DFT results

Within PBE, orthorhombic Ti-Cu-Al compound Ti₂CuAl [Pmm2, no. 25] (lattice fixed to that of Ru₂CuAl) is found to have a theoretical electronic band gap of 0.00 eV.

CaZn2P2 [P-3m1] (at 10 GPa) was studied in HSE06@PBE, where its theoretical electronic band gap equals 1.44 eV.

zinc-blende GaP (at 2 GPa) was studied in HSE06@PBE, where its theoretical electronic band gap equals 2.21 eV. As measured, GaP (sphalerite, F-43m) at ambient pressure has a band gap of 2.24 eV (298 K).

Within r2SCAN, hexagonal Sc-Zn-Al compound ScZnAl [P-62m, no. 189] is found to have a theoretical electronic band gap of 0.00 eV.

Sr2ZrHfO6 [I4/m] was studied in PBEsol, where its theoretical electronic band gap equals 3.76 eV.

Within PBE, cubic magnesium hafnium nitride Mg₄HfN₄ [P-43m, no. 215] is found to have a theoretical electronic band gap of 2.29 eV.

BaV2O6 [Fd-3m] was studied in r2SCAN, where its theoretical electronic band gap equals 1.53 eV.

TiTaH3 [P4/nmm] was studied in r2SCAN, where its theoretical electronic band gap equals 0.00 eV.

cubic Cs2 F6 Na1 Sb1 [Fm-3m, no. 225] was studied in r²SCAN+rVV10, where its theoretical electronic band gap equals 4.57 eV.

Within WC, monoclinic Ge5 S2 Se3 [C2/m, no. 12] is found to have a theoretical electronic band gap of 0.00 eV.

Within PBEsol, white tin (Sn) (biaxially strained by +1% in the (001) plane) is found to have a theoretical electronic band gap of 0.00 eV. When unstrained Sn (I41/amd) is measured, the band gap is 0 eV (a metal, no gap).

Within PBEsol, β-Ge₃N₄ [P6₃/m, no. 176] is found to have a theoretical electronic band gap of 2.13 eV.